Computed values

Task: estimate the r²SCAN result for amorphous B-Si-Y-O (cation ratio B:Si:Y = 55:24:21) (remark: a learned potential made the glass).
Answer: ε(0) 6.918

Task: estimate the r²SCAN result for the (111) surface of C15 HfW2 (Fd-3m).
Answer: electron work function 3.08 eV

Task: estimate the r²SCAN result for the V 2p photoelectron line of triclinic V₃ZnO₇ (P1̄, no. 2) (reference: vanadium, in space group 229).
Answer: initial-state component of the XPS chemical shift 1.87 eV

Task: estimate the r²SCAN+D3(BJ) result for rhombohedral Ge₃SeS₅ (R3, no. 146).
Answer: harmonic average of the effective mass of holes over crystal directions 0.483 mₑ

Q: What does r²SCAN give for orthorhombic TaCr₃Ag₂S₈ (P222₁, no. 17)?
A: The electric field gradient Vzz at Ta is -17.0 ×10²¹ V/m², the asymmetry parameter of the electric field gradient at Ta is 0.29, the magnitude of CQ(Ta) is 1304 MHz and the highest-frequency Ta NQR line is 277 MHz.

Q: What does PBEsol give for tetragonal RbLiS (P4₂/mmc, no. 131)?
A: The atomic volume is 29.3 Å3/atom.
Experimentally, RbLiS (P4/nmm) has a volume of 23.67 Å³/atom (diffraction).

Q: What does r²SCAN+U give for monoclinic V₂NbO₆ (P2₁/c, no. 14)?
A: The calculated bandgap energy is 0.34 eV.

Q: What does r²SCAN give for monoclinic Cu₅Ni₂Al (C2/m, no. 12) (under 15 GPa pressure)?
A: The density of states N(E) averaged over approximately EF ± 0.2 eV is 0.356 states/eV per atom.